{"compound": "CoNiSi4", "space_group": "Pmmn", "system": "-1.5% biaxial strain in the (100) plane", "method": "DFT-r2SCAN", "cell length a [Å]": 3.808, "lattice constant b [Å]": 5.263, "c-axis lattice parameter [Å]": 7.423, "ρ_calc [g/cm³]": 5.134, "⟨d_NN⟩ [Å]": 2.267, "shortest Co nearest-neighbour distance [Å]": 2.251}
{"compound": "C8H7Cl4N2O2", "space_group": "P2_1/m", "system": "at 4.5 GPa", "method": "r2SCAN+D3(BJ)", "cell length a [Å]": 3.496, "lattice constant b [Å]": 15.97, "c-axis lattice parameter [Å]": 8.394, "ρ_calc [g/cm³]": 2.211, "⟨d_NN⟩ [Å]": 1.264, "first-shell H bond distance (max.) [Å]": 1.088, "experiment": "C8H7Cl4N2O2 (P21/m): a = 3.793, b = 16.716, c = 8.855 Å (single crystal, 100 K, single-crystal X-ray diffraction, on the paper's own axes)"}
{"compound": "Na2LiRhH6", "space_group": "Fm-3m", "method": "DFT-r2SCAN", "cell length a [Å]": 7.203, "ρ_calc [g/cm³]": 2.877, "⟨d_NN⟩ [Å]": 1.863, "mean bond length at the Na site for 12-fold coordination [Å]": 2.551}
{"compound": "PrAs (praseodymium arsenide)", "space_group": "Fm-3m", "method": "vdW-DF2", "cell length a [Å]": 6.243, "experiment": "a = 6.009 Å (NaCl type)"}
{"compound": "LaAlO3 (lanthanum aluminum oxide)", "space_group": "Imma", "system": "In substitutional on Al, 1 in 12", "method": "DFT-HSE06", "cell length a [Å]": 5.387, "lattice constant b [Å]": 7.614, "c-axis lattice parameter [Å]": 5.418, "average nearest-neighbor distance at the 6-coordinate dopant site [Å]": 2.073, "relative change in mean atomic volume [%]": 2.621}
{"compound": "SrRu2O6", "space_group": "P-31m", "method": "DFT-r2SCAN", "cell length a [Å]": 5.266, "c-axis lattice parameter [Å]": 5.113, "ρ_calc [g/cm³]": 5.217, "⟨d_NN⟩ [Å]": 2.000, "experiment": "a = 5.207, c = 5.222 Å (7.5 K, neutron powder diffraction)"}
{"compound": "CrB-type niobium monoboride", "method": "DFT-PBE", "cell length a [Å]": 3.306, "lattice constant b [Å]": 8.758, "c-axis lattice parameter [Å]": 3.170, "experiment": "a = 3.296, b = 8.722, c = 3.165 Å (polycrystal, 295 K, powder X-ray diffraction, on the paper's own axes)"}
{"compound": "CaAu2Se4", "space_group": "I4_1/a", "system": "at 1 GPa", "method": "DFT-r2SCAN", "cell length a [Å]": 7.295, "c-axis lattice parameter [Å]": 12.54, "ρ_calc [g/cm³]": 7.462, "⟨d_NN⟩ [Å]": 2.554, "average of the 4 shortest interatomic distances from the Au site [Å]": 2.487}